Compound	Space group	Case	Theory	Remark	Result	expt.
tetragonal Fe2 Ir1 Mn1 Pt2	P4/mmm, No. 123	-	GGA-PBE	-	volume per atom 13.9 Å3/atom	-
orthorhombic boron nitride	Fmm2, No. 42	-	rev-vdW-DF2	-	electron effective mass m* 0.48 m_e	-
monoclinic Cu1 P3 Si2	Cc, No. 9	-	r²SCAN	-	calculated band gap Eg 0.52 eV	-
Na15Pb4	I-43d	-	r²SCAN	-	volume per atom 30.3 Å3/atom	volume 30.89 Å³/atom (diffraction)
tetragonal Cu2 Ge2 Y1	I4/mmm, No. 139	-	r2SCAN+rVV10	-	formation enthalpy -0.57 eV per atom	-
orthorhombic barium fluorozirconate	Cmcm, No. 63	-	GGA-PBE	-	calculated band gap Eg 6.90 eV	-
defect chalcopyrite zinc gallium telluride	-	-	at 0 K, r2SCAN+rVV10	-	largest clamped electro-optic coefficient 5.71 pm/V; highest clamped EO figure of merit n³r 156.5 pm/V; clamped (n³r/ε)_max with ε along the field 13.47 pm/V	-
rhombohedral Au1 S2 Sc1	R-3m, No. 166	-	r²SCAN	-	electronic part of the relative permittivity at the r²SCAN level 7.28	-
rhombohedral lead carbodiimide	R-3m, No. 166	-	PBE0@PBE	-	calculated Eg (direct) 3.683 eV	-
rhombohedral tetraaluminium tricarbide	-	external pressure of 16 GPa	GGA-PBE	-	calculated Eg (direct) 2.128 eV	-
tetragonal Fe1 O7 Os1 Sr3	I4mm, No. 107	-	r2SCAN+U	-	magnetic moment per atom 0.00 μB/atom	-
orthorhombic Mo1 S4 Ta1	Pmma, No. 51	-	rev-vdW-DF2	-	calculated band gap Eg 0.00 eV	-
AgSn2	Fm-3m	on the lattice of PtSn2	r²SCAN	doubtful	density of electronic states g(E) within roughly 0.2 eV on either side of the Fermi level 0.435 states/eV per atom; average band velocity magnitude at EF 11.69 10⁵ m/s	-
monoclinic Ba1 Be1 O4 Si1	Cm, No. 8	-	r²SCAN	-	ρ 4.14 g cm⁻³; energy of cohesion 6.31 eV per atom	-
KCaGa2Sn2	P63/mmc	-	r²SCAN	-	incompressibility 33 GPa	-
monoclinic lithium zinc orthosilicate	Pc, No. 7	-	r²SCAN	-	ρ 3.49 g cm⁻³; energy above the convex hull of competing phases -39 meV atom⁻¹; energy of cohesion 5.08 eV per atom	-
BaAg2Te2	P-3m1	-	r2SCAN+rVV10	-	formation enthalpy -0.88 eV per atom	-
2H-molybdenum(IV) telluride	-	ultrathin sheet, 3 monolayers	rev-vdW-DF2	-	cleavage energy Ecl 0.36 J/m2	-
rhombohedral As1 Ca1 F1 Zn1	R-3m, No. 166	-	r2SCAN+rVV10	-	ρ 4.61 g cm⁻³; energy above the convex hull of competing phases 51 meV atom⁻¹; energy of cohesion 4.02 eV per atom	-
tetragonal Li1 Mg7 P2 Sr2	P4/nmm, No. 129	wavelength: 532, thickness: 10	PBEsol, from the optical spectrum	-	Drude plasma energy ħω_p 4.00 eV	-
tetragonal Ac1 Al2 Cu2	I4/mmm, No. 139	-	r²SCAN	-	formation enthalpy -0.36 eV per atom	-
tetragonal Hf2 O6 Si1	I-42m, No. 121	-	PBE0	-	calculated minimum vertical gap between the valence and conduction bands 6.26 eV; ρ 7.94 g cm⁻³; energy above the convex hull of competing phases 260 meV atom⁻¹	-
orthorhombic manganese(IV) fluoride	Pmmn, No. 59	-	r2SCAN+U	-	formation enthalpy -2.43 eV per atom	MnF4 (phase not stated): formation enthalpy -1108 kJ/mol (298 K)
ZrTa3N2	P31m	-	r²SCAN	-	ρ 13.23 g cm⁻³; energy above the convex hull of competing phases 39 meV atom⁻¹; energy of cohesion 7.65 eV per atom; DOS at EF 0.31 per eV per atom	-